DFT results

Measurements on EuMg2Bi2 (P-3m1) find a saturation moment per atom of 1.36 μB (trigonal CaAl2Si2-type, single crystal, 2 K, SQUID magnetometry). r2SCAN+rVV10 gives EuMg2Bi2 (space group P-3m1) a magnetic moment per atom of 0.00 μB per atom.

r2SCAN+U predicts that Ca2Fe2O5 (space group P-3m1) has a magnetic moment per atom of 0.00 μB per atom.

r2SCAN+U predicts that Li₂Ni₃TeO₈ (space group C2/m, monoclinic) has a magnetic moment per atom of 0.00 μB per atom.

DFT (r2SCAN) gives YSc₂Cu₂ (space group P4/mbm, tetragonal) a magnetic moment per atom of 0.00 μB per atom.

r2SCAN+rVV10 gives K4U3ZrSe8 (space group R-3m) a magnetic moment per atom of 0.00 μB per atom.

r2SCAN+U gives Ag₃CrF₆ (space group R3̄c, rhombohedral) a magnetic moment per atom of 0.30 μB per atom.

DFT (r2SCAN) gives Y₃ZnSi₂ (space group Pnma, orthorhombic) a magnetic moment per atom of 0.00 μB per atom.

hybrid DFT (HSE06) gives BaSr2UO6 (space group Pc) a magnetic moment per atom of 0.00 μB per atom.